Simulation summary

Formula; Space group; System; Theory; Result; observed
zinc-blende CdSe; F-43m; -; PET-OMAD-S (machine-learned potential); "average linear CTE at 300 K 3.264 ppm/°C; macroscopic Grüneisen parameter at 300 K 0.354; heat capacity Cp at 300 K 48.20 J/(mol K); entropy S at T = 298.15 K 86.46 J/(mol K)"; "CdSe (P63mc): linear thermal expansion coefficient 3.8 10⁻⁶/K (300 K); CdSe (hexagonal, P63mc): standard entropy 83.3 J/(mol K) (298 K); CdSe (wurtzite (α), P63mc): heat capacity 49.43 J/(mol K) (298.15 K)"
Mo5Ge3C; P63/mcm; -; PBEsol, quasi-harmonic to first order, at constant pressure, with the electrons' part, if any; PBEsol specific heat at constant pressure at 300 K 206.1 J/(mol K); -
galena (PbS); Fm-3m; -; DFT (LDA); "average linear CTE at 300 K 17.75 ppm/°C; macroscopic Grüneisen parameter at 300 K 2.154; heat capacity Cp at 300 K 49.90 J/(mol K); entropy S at T = 298.15 K 87.78 J/(mol K)"; linear thermal expansion coefficient 19 10⁻⁶/K (galena, 300 K), Grüneisen parameter 2.5 (powder, 300 K, thermodynamic), heat capacity 49.5 J/(mol K) (298 K), standard entropy 91.3 J/(mol K) (cubic, 298 K)
Hg4SeS3; P-43m; -; DFT (PBEsol); "average linear CTE at 300 K 2.667 ppm/°C; macroscopic Grüneisen parameter at 300 K 0.310; heat capacity Cp at 300 K 189.76 J/(mol K); entropy S at T = 298.15 K 363.12 J/(mol K)"; -
antiperovskite InLa3N; -; -; PET-OMAD-S (machine-learned potential); "average linear CTE at 300 K 8.075 ppm/°C; macroscopic Grüneisen parameter at 300 K 1.062; heat capacity Cp at 300 K 121.55 J/(mol K); entropy S at T = 298.15 K 237.95 J/(mol K)"; -
L12 HfAl3; Pm-3m; -; PBEsol, quasi-harmonic to first order, at constant pressure; PBEsol specific heat at constant pressure at 300 K 92.8 J/(mol K); -
hexagonal close-packed Re; -; at 4 GPa; DFT (PBEsol); entropy S at T = 298.15 K 35.99 J/(mol K); Re (P63/mmc) at ambient pressure: standard entropy 37 J/(mol K) (298 K)
CoNi4O5; I4/m; -; harmonic phonons (r2SCAN+U, with PBEsol+U's Born charges); "r2SCAN+U top-to-bottom frequency ratio of the first phonon gap (1 if gapless) 1; zero-point energy (r2SCAN+U) 59.4 meV per atom; lattice vibrational entropy at 298 K from r²SCAN+U harmonic phonons 189 J/(mol K); harmonic isochoric heat capacity at 298 K from r2SCAN with a Hubbard U correction 202 J/(mol K)"; -
Sc2HgSe4; Fd-3m; -; a learned potential, quasi-harmonic to first order, at constant pressure, on a structure that the potential relaxed and DFT didn't; molar heat capacity Cp at 300 K using a machine-learning force field 166.6 J/(mol K); -
Ti2SiC MAX phase; -; element: Si; PBEsol, harmonic, at constant volume; harmonic lattice specific heat at 298 K computed with the PBEsol functional 76.4 J/(mol K); -
AlIn2As3; I-4m2; -; PET-OMAD-S (machine-learned potential); "min. optical phonon freq. at Γ (imag. as negative) 49.83 1/cm; average linear CTE at 300 K 6.231 ppm/°C; macroscopic Grüneisen parameter at 300 K 0.731; heat capacity Cp at 300 K 140.46 J/(mol K); entropy S at T = 298.15 K 215.10 J/(mol K)"; -
rutile SnO2; P42/mnm; -; PET-OMAD-S (machine-learned potential); "min. optical phonon freq. at Γ (imag. as negative) 49.04 1/cm; average linear CTE at 300 K 3.764 ppm/°C; α⊥c(300 K) 4.375 ppm/°C; linear thermal expansion coefficient parallel to the c axis at 300 K 2.540 ppm/°C; macroscopic Grüneisen parameter at 300 K 0.782; heat capacity Cp at 300 K 56.85 J/(mol K)"; linear thermal expansion coefficient 4 10⁻⁶/K (tetragonal), linear thermal expansion coefficient 4 10⁻⁶/K (in the basal plane, 295 K), linear thermal expansion coefficient 3.9 10⁻⁶/K (cassiterite, along c, 313 K), Grüneisen parameter 0.88, heat capacity 52.6 J/(mol K) (cassiterite, 298.15 K)